Task: estimate the r2SCAN meta-GGA result for KYSiS4 (space group P21).
Answer: main Raman peak position 408 cm-1, percentage of the total Raman spectral area in the strongest line 37, absolute Raman scattering efficiency of the strongest line 310 ×10⁻⁹ per cm per sr, Raman scattering efficiency dS/dΩ summed over all modes 840 ×10⁻⁹ per cm per sr and average electronic permittivity εel 4.24

Q: What does r²SCAN + SOC give for C₃H₇N₄Cl (space group C2/c, no. 15)?
A: The electronic band gap at the r2SCAN+SOC level is 4.47 eV.

Task: estimate the r²SCAN+rVV10 result for BaCuS₃ (space group P2₁, no. 4).
Answer: main component Vzz of the EFG tensor at Ba 2.74 ×10²¹ V/m², Ba quadrupolar asymmetry parameter ηQ 0.50, modulus of the barium nuclear quadrupole coupling e²Qq/h 15.7 MHz, Ba NQR frequency ν_NQR (highest line) 8.15 MHz, main component Vzz of the EFG tensor at Cu -4.59 ×10²¹ V/m² and Cu quadrupolar asymmetry parameter ηQ 0.08

Task: estimate the r²SCAN+rVV10 result for Cs2SnTe4 (space group Pnma).
Answer: incompressibility 16 GPa

Task: estimate the DFT (PBEsol) result for ThCr2Si2-type GdIr₂Si₂ (+1% (001) biaxial strain).
Answer: DOS near EF (about ±0.4 eV) 0.371 states/eV per atom, maximum phonon frequency at Γ (simulation cell) 485.2 cm-1, largest single-site spin moment (m_max) 7.016 μ_B, strain energy per atom 3.997 meV/atom and mean in-plane stress (negative in compression) 3.877 GPa

Q: What does MS1 give for hexagonal lithium peroxide (space group P6₃/mmc, no. 194)?
A: The atomic volume is 7.9 Å³/atom.
As measured, it has a volume of 8.37 Å³/atom (diffraction).

Q: What does r2SCAN meta-GGA give for Sc₃ZnAl₃ (space group Imm2, no. 44)?
A: The DOS(EF) is 0.61 per eV per atom.

Q: What does r²SCAN+rVV10 give for K₃Mn₅Al₂TiO₁₆ (space group P1, no. 1)?
A: The enthalpy of formation is -2.48 eV/atom.

Task: estimate the r²SCAN+U result for CuCr2O4 (space group I41/amd).
Answer: maximum on-site magnetic moment 2.42 μ_B, volume magnetization μ0M 0.82 T and FM stabilisation energy against the most favourable competing order -90 meV per magnetic atom
When it is measured, the ordered moment is 2.61 μB (for Cr, the total of its ferrimagnetic and antiferromagnetic components, at 2 K, by neutron diffraction, on a powder) and the net moment is 0.104 μB/atom (at 2 K, by SQUID magnetometry, on a powder).

Q: What does r²SCAN+rVV10 give for BaAsS₃ (space group Pna2₁, no. 33)?
A: The main component Vzz of the EFG tensor at Ba is -5.00 ×10²¹ V/m², the Ba quadrupolar asymmetry parameter ηQ is 0.65, the modulus of the barium nuclear quadrupole coupling e²Qq/h is 28.5 MHz, the Ba NQR frequency ν_NQR (highest line) is 15.2 MHz, the main component Vzz of the EFG tensor at As is 7.89 ×10²¹ V/m² and the As quadrupolar asymmetry parameter ηQ is 0.77.

Task: estimate the r2SCAN meta-GGA result for PrRhZn (space group Pnma, no. 62).
Answer: enthalpy of formation -0.66 eV/atom

Task: estimate the r²SCAN+rVV10 with HSE06 band edges result for the As self-interstitial in Ba₂MgAs₂ (space group Cmc2₁, no. 36).
Answer: zero-phonon line for electron capture in charge state +1 0.77 eV and dFC (electron capture, initial charge state +1) 0.47 eV